First-principles data

At the r2SCAN with HSE06 band edges level, a chromium substitutional on tantalum in anosovite-type Ta3N5 (site 8f at 0 0.13 0.56) shows an unpaired electron count at charge +1 of 0.00, an unpaired electron count at charge 0 of 1, an unpaired electron count at charge -1 of 2 and an unpaired electron count at charge -2 of 3. At the DFT-r2SCAN level, SnCdS2 [C2] (remark: doubtful: it relaxed to a cell whose proportions differ from the given one's by over 8%) shows an electron band mass of 0.37 m_0. According to r2SCAN+rVV10, Li2BeI4 [I-42m] has an I quadrupolar asymmetry parameter ηQ of 0.47, a magnitude of e²qQ/h at the I site of 472 MHz and a frequency of the uppermost I NQR line of 136 MHz. At the DFT-r2SCAN level, Zn2SiS4 [I-42m] (at 300 K) shows a 50% quantile of the κL-weighted phonon frequency distribution for a 100 nm grain size of 62 cm-1 and a 90% quantile of the κL-weighted phonon frequency distribution for a 100 nm grain size of 91 cm-1. According to DFT-r2SCAN, Ba2Cu2Cd2S5 [C2/m] has a r.m.s. amplitude of vibration of cadmium parallel to the a axis at 298 K of 0.110 Å, a u_rms(Cd) along b at 298 K of 0.113 Å, a Cd c-axis RMS displacement at 298 K of 0.146 Å, a r.m.s. amplitude of vibration of sulfur parallel to the a axis at 298 K of 0.117 Å, a u_rms(S) along b at 298 K of 0.102 Å and a S c-axis RMS displacement at 298 K of 0.112 Å. According to DFT-r2SCAN, the (001) surface of Hf2CrN3 [I4/mmm] (6.6 Å film) has a net spin moment of 0.51 μB/atom. At the DFT-HSE06 level, Zn3N2 [R-3c] shows a net spin moment of 0.00 μB/atom. According to r2SCAN+rVV10, InAsSe3 [Cmc21] has an average Bader volume of In of 16.8 Å^3, an average Bader volume of As of 17.9 Å^3 and an average Bader volume of Se of 29.6 Å^3. According to DFT-r2SCAN, Sc6Fe2Cd [Immm] has a shear elastic modulus of 29 GPa and a Young modulus of 75 GPa. According to derived from DFT (r2SCAN), AgGa3As2Se2 [Fmm2] has an energy gap Eg of the r²SCAN calculation used as input to G₀W₀ of 0.34 eV. At the r2SCAN+rVV10 shifted to the HSE06 gap level, C17H16N4S [P-1] shows a calculated onset–gap separation (E_onset − E_gap) of 0.06 eV, a direct-transition absorption onset at α = 10 × 10⁴ cm⁻¹ of 2.58 eV, a direct optical absorption coefficient α at λ = 589 nm of 0.00 per μm and a maximum theoretical PV efficiency for a 0.5-micrometer-thick absorber (direct absorption only) of 11.3 %. At the DFT-HSE06 level, Si [P21/m] shows a calculated bandgap energy of 0.80 eV. Experimentally, Si (diamond cubic, Fd-3m) has a band gap of 1.1 eV. At the DFT-HSE06 level, Sr5Al10Si14O48 [P1] shows a calculated bandgap energy of 6.12 eV. According to DFT-r2SCAN, Hf2NbAg [P4/mmm] has a n(Hf 5d) per atom summed over filled states of 3.0, a hafnium 5d band centre (filled states only, Fermi level at zero) of -1.65 eV, a n(Nb 4d) per atom summed over filled states of 4.5, a niobium 4d band centre (filled states only, Fermi level at zero) of -1.47 eV, a n(Ag 4d) per atom summed over filled states of 9.7 and a silver 4d band centre (filled states only, Fermi level at zero) of -5.50 eV. According to DFT-r2SCAN, LaNiCuGa2 [P4/nmm] has a Fermi-level density of states of 0.76 per eV per atom. At the DFT-r2SCAN level, Cr2NiIr [Pmm2] shows an absolute local spin moment on Cr including SOC of 2.63 Bohr magnetons. At the DFT-r2SCAN level, pyrite-type IrTe2 shows a Vzz at the Te nucleus of 4.29 ×10²¹ V/m² and a Te quadrupolar asymmetry parameter ηQ of 0.00. At the DFT-r2SCAN level, Sc6CuAl3 [C2/m] shows an E_f of -0.33 eV/atom. At the r2SCAN+rVV10 level, Ca3Bi5 [I-4m2] shows a 11 component of the elastic stiffness tensor in Voigt notation of 58.8 GPa, a 12 component of the elastic stiffness tensor in Voigt notation of 38.4 GPa, a 13 component of the elastic stiffness tensor in Voigt notation of 37.3 GPa, a 33 component of the elastic stiffness tensor in Voigt notation of 48.1 GPa, a 44 component of the elastic stiffness tensor in Voigt notation of 5.4 GPa and a 66 component of the elastic stiffness tensor in Voigt notation of 25.6 GPa. At the DFT-r2SCAN level, Sr2Sc2Si2O [I4/mmm] shows a spectral position of the reflectivity minimum of 600 nm and a minimum reflectance of the dip of 36 %. At the r2SCAN+rVV10 level, Cs2Ag2ZrTe4 [C222] (at 300 K) shows a median phonon MFP for thermal transport of 20 nm, a median vg (heat carriers) of 1.3 km/s and a median lifetime of heat-carrying phonons of 14 ps. At the r2SCAN with HSE06 band edges level, a thulium substitutional on palladium in Li2PdO2 [Immm] (in the growth that favours it most) (remark: further charges may be stable) shows a defect formation energy at mid-gap of 2.14 eV. At the r2SCAN with HSE06 band edges level, a vacant sulfur site in rock-salt MgS (remark: further charges may be stable) shows an emission linewidth at room temperature for hole capture by the +1 charge state of 0.52 eV. At the DFT-HSE06 level, Th5Np3S8 [R-3m] shows a calculated bandgap energy of 0.00 eV.